DFT results

- MoNSiW in Pmm2, orthorhombic: r2SCAN+D3(BJ)-ATM calculated band gap 0.00 eV
- Ni2SnSb, (010) film, about 10 Å thick (on the ordered crystal's own axes): HISS calculated band gap 0.00 eV
- InSbTe2 in R3m: HSE06 hybrid DFT calculated band gap 0.00 eV
- indium aluminum telluride InAlTe₂ in Cm, monoclinic: optB86b-vdW calculated band gap 0.59 eV
- intermetallic Pd₈AgZn₂(0 0 1) slab in Immm, orthorhombic, d_slab = 11.9 Å: HSE06 hybrid DFT calculated band gap 0.00 eV
- CaGeN₂ in R3̄m, rhombohedral: HSE06 hybrid DFT calculated band gap 3.21 eV
- ScB3O6 in C2: r2SCANh calculated band gap 5.84 eV
- Fe2Re4O16(O2)·12H2O in P-1: r2SCAN+rVV10 calculated band gap 1.63 eV
- MnGeS3 in P-4: r2SCAN+rVV10 calculated band gap 1.91 eV
- AlBNP in R3m, rhombohedral: r2SCAN meta-GGA calculated band gap 1.08 eV
- Ga₇P₅Sb₂ in R3m, rhombohedral: DFT (PBEsol) calculated band gap 0.00 eV
- indium telluride InTe in I4/mcm, tetragonal: HSE06+D3 calculated band gap 0.00 eV; vs lab value: band gap 0.4 eV (tetragonal TlSe-type, 77 K, scanning tunnelling spectroscopy)